We ran r2SCAN+rVV10 on trigonal Ge₂W₅As₂Te₁₀ in P3m1, trigonal and found that its average volume per atom is 25.4 Å^3/atom.
We ran r2SCAN+U on tetragonal Pb₄Fe₅O₁₁ in I4̄, tetragonal and found that its D_calc is 6.93 g/cc and its signed distance to the hull of all other phases (positive above) is 145 meV atom⁻¹.
We ran r2SCAN on hexagonal MnFe₂Co in P6̄m2, hexagonal and found that its computed electronic band gap is 0.00 eV.
When orthorhombic ordered TaAs₀.₅P₀.₅(100) surface in Imm2, orthorhombic (5.0 Å thick layer) is calculated with PBEsol, the surface energy γ is 2.73 J/m^2.
We ran r2SCAN on cubic La₂Sn₂O₇ in Fd3̄m, cubic and found that its formation enthalpy is -2.81 eV/atom. Measurements on La2Sn2O7 (Fd-3m) find a formation enthalpy of -3091 kJ/mol, or -2.912 eV/atom (drop solution calorimetry with the oxides' enthalpies).
When α-ThSi2-type LaSi₂ in I4₁/amd, tetragonal is calculated with r2SCAN (remark: doubtful; without LO-TO splitting), the maximum zone-center phonon frequency (no LO-TO splitting) is 417 cm⁻¹.
We ran r2SCAN+rVV10 on cubic Hf₂TaRe in Fm3̄m, cubic and found that its D_calc is 16.32 g/cc, its signed distance to the hull of all other phases (positive above) is 274 meV atom⁻¹, its cohesive energy is 7.44 eV/atom and its DOS at the Fermi level is 0.95 per eV per atom.
When GeSiC2 in R3m is calculated with PBEsol, the lowest optical phonon frequency at Γ (imaginary shown as negative) is 201.8 cm⁻¹.
We ran MS2 on 4H-ZnS in P6₃mc, hexagonal (P63mc symmetry prior to optimization) and found that its average volume per atom is 19.6 Å^3/atom. In experiments on ZnS (P63mc), the volume is 19.81 Å³/atom (4-layer polytype, diffraction).
We ran PET-OMat-S+D3(BJ) (machine-learned potential) on monoclinic In₃Al₃P₄As₂ in Cm, monoclinic and found that its formation enthalpy is -0.33 eV/atom.
We ran PBE on tetragonal CsCr₂S₂ in I4/mmm, tetragonal and found that its highest magnetic moment on any atom is 2.55 μB, its saturation magnetization is 0.00 T, its magnitude of the spin polarisation P at the Fermi energy is 0.0 % and its energy of the lowest non-ferromagnetic order relative to the ferromagnetic state is -195 meV per magnetic atom.
When cubic Pt₆In₂B in Fm3̄m, cubic is calculated with PBEsol, the average volume per atom is 15.2 Å^3/atom.
When cubic LuPd₂Sn in Fm3̄m, cubic is calculated with LDA, the average DOS within approximately ±0.2 eV of the Fermi level is 0.438 states/eV per atom and the ⟨v_F⟩ is 5.715 10⁵ m/s.
When orthorhombic ordered PbI₀.₅BrCl₀.₅ in Pmn2₁, orthorhombic is calculated with r2SCAN+rVV10, the D_calc is 6.66 g/cc, the signed distance to the hull of all other phases (positive above) is 12 meV atom⁻¹ and the cohesive energy is 3.06 eV/atom.
When rhombohedral CdCN₂ in R3̄m, rhombohedral is calculated with PBE0@PBE, the computed electronic band gap is 4.28 eV.
We ran r2SCAN+U on orthorhombic RbKCoO₃ in Cmcm, orthorhombic and found that its highest magnetic moment on any atom is 2.16 μB, its saturation magnetization is 0.00 T and its energy of the lowest non-ferromagnetic order relative to the ferromagnetic state is -35 meV per magnetic atom.
When tetragonal Co₂ZrSi₂ in I4/mmm, tetragonal is calculated with PBEsol, the compression modulus is 200 GPa.
When trigonal TaC in P3m1, trigonal is calculated with PBE, the average DOS within approximately ±0.4 eV of the Fermi level is 0.396 states/eV per atom.
We ran r2SCAN on orthorhombic Ba₂BiF in Cmce, orthorhombic and found that its formation enthalpy is -2.21 eV/atom.
We ran a Pourbaix diagram (r2SCAN+rVV10, with tabulated energies of ions and oxides) on hexagonal TiV₄B₄P₃ in P6̄m2, hexagonal (pH: 7) and found that its ΔG_pbx (pH 7, 1.23 V) is 6.80 eV/atom, its fraction of atoms, not counting oxygen and hydrogen, that pass into solution or the gas phase at pH 7 and a potential of 1.23 V is 92 % and its volume ratio of oxygen-containing solid products to the parent phase at pH 7 and 1.23 V is 0.2.
We ran r2SCAN+rVV10 on Ti2O3F2·4H2O in C2/m and found that its D_calc is 2.41 g/cc and its cohesive energy is 4.57 eV/atom.
We ran PBEsol+D3(BJ) on rhombohedral InGaZnO₄(112̄0) surface in R3m, rhombohedral (5.0 Å thick layer) and found that its computed electronic band gap is 1.22 eV. Measurements on bulk InGaZnO4 (R-3m) find a band gap of 3.5 eV (single crystal).
When orthorhombic K₂MgBeP₂ in Ibam, orthorhombic is calculated with HSE06, the computed minimum direct energy gap is 2.46 eV.
We ran r2SCAN on orthorhombic YFeCo in Imma, orthorhombic and found that its highest magnetic moment on any atom is 2.71 μB and its magnitude of the spin polarisation P at the Fermi energy is 40 %.